| formula | symmetry | case | theory | remark | result | experiment |
|---|---|---|---|---|---|---|
| Lu₂CI₂ | P4̄m2 | - | r2SCAN+rVV10 | - | volume 26.6 Å³/atom | - |
| La6ZnAlC2 | P4/mmm | - | SevenNet-l3i5 (machine-learned potential) | - | lowest optical phonon at the zone centre (negative if imaginary) -54.65 cm⁻¹ | - |
| LiMg₂In₂ | Cmcm | wavelength: 300, thickness: 10 | PBEsol | - | yellowness b* -1; chroma C* 1; share of sunlight that a flat surface absorbs 18 %; transmittance of daylight through a film 10 nm thick 17 %; width of the hyperbolic range of photon energy 0.00 eV; contrast of the reflectance between polarisations at 300 nm 3 points | - |
| Cu5Ni3O8 | R-3m | - | r2SCAN | - | density 6.20 g/cm³; energy above competing phases 55 meV/atom; cohesive energy 4.37 eV/atom; states at Fermi level 0.34 per eV per atom | - |
| marcasite-type RuP2 | Pnnm | - | PBEsol | - | lowest optical phonon at the zone centre (negative if imaginary) 191.3 cm⁻¹; mean lattice thermal conductivity at 300 K 45.50 W/(m K); mean lattice thermal conductivity at 300 K with a single isotope of each element 49.55 W/(m K) | - |
| RbPt2Se3 | R-3m | - | PBE | - | density 6.04 g/cm³; energy above competing phases 60 meV/atom; cohesive energy 3.88 eV/atom | - |
| Cs₃Sc₂Br₉ | P6₃/mmc | - | DD-r2SCANH with spin-orbit coupling | - | excess of the least direct gap over the band gap by DD-r2SCANH 0.00 eV | - |
| BeHgS₂ | P4̄m2 | - | LDA | - | elastic Debye temperature 289.0 K | - |
| NiMnVO₄ | Imma | - | r2SCAN | - | density 5.11 g/cm³; cohesive energy 5.46 eV/atom | - |
| Ga₂AlP₃ | I4̄m2 | - | PBEsol | - | lowest optical phonon at the zone centre (negative if imaginary) 95.58 cm⁻¹; mean lattice thermal conductivity at 300 K 44.88 W/(m K); lattice thermal conductivity across the c axis at 300 K 48.16 W/(m K); mean lattice thermal conductivity at 300 K with a single isotope of each element 46.08 W/(m K) | - |
| ordered Sc₀.₅In₀.₅N | P4/mmm | +5.4% shear strain between [001] and [110] | HSE06 | - | calculated band gap 1.46 eV | - |
| Ba₃FeS₅ | I4/mcm | - | r2SCAN | - | density 4.29 g/cm³; energy above competing phases 49 meV/atom; cohesive energy 4.60 eV/atom; states at Fermi level 0.57 per eV per atom | - |
| β-CsCoO₂ | - | - | r2SCAN | - | density 4.91 g/cm³; energy above competing phases -11 meV/atom; cohesive energy 4.22 eV/atom | - |
| TiTaC₂ | P4/mmm | - | PBEsol | - | volume 10.5 Å³/atom | - |
| LiBC (lithium borocarbide) | P6₃/mmc | at 12 GPa | r2SCAN | - | volume 7.0 Å³/atom | - |
| Mo3Se2S4 | P1 | sheet, 1 layer | PBE+D3(BJ) | - | cleavage energy 0.52 J/m2 | - |
| rock salt lithium chloride | Fm3̄m | - | PBE | without LO-TO splitting | top optical phonon 171 cm-1 | LiCl (Fm-3m): highest zone-centre phonon 201 cm⁻¹ (film, far-infrared transmission) |
| Mn5Sb2O12 | R-3 | - | r2SCAN | - | largest atomic moment 4.05 μB; magnetisation 0.00 T; lead of parallel spins over the best other order -25.9 meV per magnetic atom | - |
| ReF₄ (rhenium tetrafluoride) | Fdd2 | - | r2SCAN+rVV10 | - | volume 13.0 Å³/atom | - |
| Ti₂AlN | P6₃/mmc | - | r2SCAN+rVV10 | - | net moment 0.00 μB/atom | - |
| ordered MnSe₀.₅S₀.₅ | R3̄m | element: Mn | PBEsol+U+V | - | mean U by linear response 5.72 eV; mean V to the ligands by linear response 0.29 eV; d share of the valence-band top by PBEsol+U+V 10 % | - |
| CoFeTe₂ | P3̄m1 | - | r2SCAN+rVV10 | - | volume 19.8 Å³/atom | - |
| NbAl2 | P6/mmm | - | PBEsol | - | resistivity times mean free path, ρλ (in the basal plane) 12.15 10⁻¹⁶ Ω m²; resistivity times mean free path, ρλ (along c) 10.06 10⁻¹⁶ Ω m² | - |
| Ba₄Ti₃SnO₁₂ | P6₃mc | - | r2SCAN+rVV10 | - | net moment 0.00 μB/atom | - |